compound & space group & system & functional & cell volume per atom [Å³ per atom] & observed \\
\hline
Ca$_{2}$Pd$_{2}$Ag & #71 & - & PET-OMAD-S (machine-learned potential) & 21.2 & - \\
B2 TiRu & Pm-3m & at 9 GPa & PET-OMAD-S (machine-learned potential) & 13.5 & TiRu (Pm-3m) at ambient pressure: volume 14.42 Å³/atom (diffraction) \\
HfTaSi & #46 & - & DFT-r2SCAN & 17.1 & - \\
SrGaSiH & #156 & - & LAK & 19.4 & volume 19.00 Å³/atom (diffraction) \\
Rb$_{3}$PbBi$_{3}$ & #8 & - & DFT-r2SCAN & 45.0 & - \\
Ag3AuBr4 & Pm-3m & - & r²SCAN+rVV10 & 23.5 & - \\
CuAlS$_{2}$ & #33 & - & DFT-r2SCAN & 18.4 & CuAlS2 (I-42d): volume 18.38 Å³/atom (diffraction) \\
Ni$_{2}$Se & #225 & - & DFT-PBE & 14.2 & - \\
rock-salt GeSe & Fm-3m & - & DFT-r2SCAN & 22.2 & GeSe (Pnma): volume 22.91 Å³/atom (diffraction) \\
rocksalt BaSe & #225 & at 8 GPa & PET-OMAD-S (machine-learned potential) & 30.5 & BaSe (Fm-3m) at ambient pressure: volume 35.94 Å³/atom (diffraction) \\
BaBr$_{2}$O$_{4}$ & #12 & - & DFT-r2SCAN & 18.4 & - \\
SrNiN & #131 & - & DFT-r2SCAN & 16.5 & - \\
LiZnB3C3 & C2/m & - & DFT-r2SCAN & 8.8 & - \\
Hf$_{2}$IrGe & #31 & - & DFT-r2SCAN & 18.4 & - \\
CsF$_{3}$ & #140 & - & DFT-r2SCAN & 20.8 & - \\
Sn$_{2}$SiO$_{4}$ & #227 & - & DFT-PBEsol & 13.7 & - \\
LaVBN & #129 & - & DFT-PBE & 14.3 & - \\
LaPdSn & #186 & - & DFT-r2SCAN & 25.8 & - \\
rocksalt NaF & - & - & DFT-PBE & 12.9 & volume 12.44 Å³/atom (303 K, diffraction) \\
KLi(N$_{3}$)$_{2}$ & #5 & - & DFT-r2SCAN & 14.9 & - \\
BaS$_{3}$ & #113 & under biaxial strain of -2% in the (110) plane & DFT-PBEsol & 23.1 & unstrained BaS3 (P21212): volume 24.16 Å³/atom (diffraction) \\
SrHF & #189 & - & DFT-r2SCAN & 14.1 & - \\
CoNiGeSi & #11 & under biaxial strain of -2% in the (010) plane & revPBE & 12.9 & - \\
NaCl-type YSe & - & - & DFT-PBE & 24.0 & volume 23.19 Å³/atom (diffraction) \\
CsKPdH$_{2}$ & #62 & - & DFT-r2SCAN & 25.4 & - \\
hcp Os & - & at 1.5 GPa & DFT-PBE & 14.2 & Os (P63/mmc) at ambient pressure: volume 13.99 Å³/atom (diffraction) \\
BN & F-43m & -4.5% biaxial strain in the (001) plane & revTPSS & 5.5 & unstrained BN (F-43m): volume 5.91 Å³/atom (diffraction) \\
LaScOS$_{2}$ & #11 & - & r²SCAN+rVV10 & 20.6 & - \\
NbRhGe & Pnma & - & DFT-r2SCAN & 15.4 & - \\
omega-phase Hf & - & - & AM05 & 21.3 & Hf (P63/mmc): volume 22.38 Å³/atom (diffraction) \\
Ga$_{2}$InAs$_{2}$Sb & #119 & - & PET-OMAD-S (machine-learned potential) & 26.4 & - \\
VO$_{2}$F·H$_{2}$O & #8 & - & r²SCAN+rVV10 & 10.1 & - \\